First-principles data

We ran r2SCAN on CdHgZnSe3 (Pmm2) and found that its formation energy is -0.61 eV per atom. We ran r2SCAN+rVV10 on Sr2LaAl2Sb4 (C2/m) and found that its formation energy is -0.85 eV per atom. When ScCrMn (Amm2) is calculated with r2SCAN, the formation energy is -0.03 eV per atom. When MnTi2Se6 (C2/m) is calculated with r2SCAN+rVV10, the formation energy is -1.08 eV per atom. When LaCo6Si4 (P-6m2) is calculated with r2SCAN, the formation energy is -0.43 eV per atom. When YBeSi (I41md) is calculated with r2SCAN, the formation energy is -0.69 eV per atom. When MgCu4Si2 (R-3m) is calculated with r2SCAN, the formation energy is -0.05 eV per atom. We ran r2SCAN+rVV10 on Ca6CeTe8 (Fm-3m) and found that its formation energy is -1.78 eV per atom. When SrTaTeO6 (P-31c) is calculated with r2SCAN, the formation energy is -2.34 eV per atom. When Hf2TiO6 (P42/mnm) is calculated with r2SCAN, the formation energy is -3.60 eV per atom. When D022 TaPd3 (I4/mmm) is calculated with r2SCAN+rVV10, the formation energy is -0.49 eV per atom. In the lab, TaPd3 (I4/mmm) shows a formation enthalpy of -144.4 kJ/mol (direct synthesis calorimetry at 1473 K). When CaPb2Te3 (Immm) is calculated with PBEsol, the formation energy is -0.79 eV per atom. We ran r2SCAN on Zn2V2Se3S3 (Pm) and found that its formation energy is -0.80 eV per atom. We ran r2SCAN+rVV10 on NOF (P212121) and found that its formation energy is -0.51 eV per atom. We ran PBEsol on Mn2Fe3Co5 (P4/mmm) and found that its formation energy is 0.03 eV per atom. We ran r2SCAN+rVV10 on Y6Ge2Te3S (C2/m) and found that its formation energy is -1.62 eV per atom. We ran HSE06 on TmPt3 (Pm-3m) and found that its formation energy is -1.19 eV per atom. When it is measured, the formation enthalpy is -364 kJ/mol (by direct synthesis calorimetry). We ran r2SCAN on VMoNi14 (Imm2) and found that its formation energy is 0.01 eV per atom. We ran r2SCAN on V4Co2Si5 (Ibam) and found that its formation energy is -0.48 eV per atom. We ran r2SCAN on BaB6 (Pm-3m) and found that its formation energy is -0.50 eV per atom. When BaB6 (Pm-3m) is measured, the formation enthalpy is -79.6 kcal/mol (298 K). When Ba5TbTe3 (P-1) is calculated with r2SCAN, the formation energy is -1.38 eV per atom. We ran PET-OMat-S (machine-learned potential) on ordered GeAs0.5P0.5 (Amm2) (superlattice, 1/1 stacking) and found that its formation energy is 0.08 eV per atom. We ran r2SCAN on Zn3BeS4 (P-43m) and found that its formation energy is -1.02 eV per atom. When RuPd3Ni2Si3 (Amm2) is calculated with PBEsol, the formation energy is -0.62 eV per atom.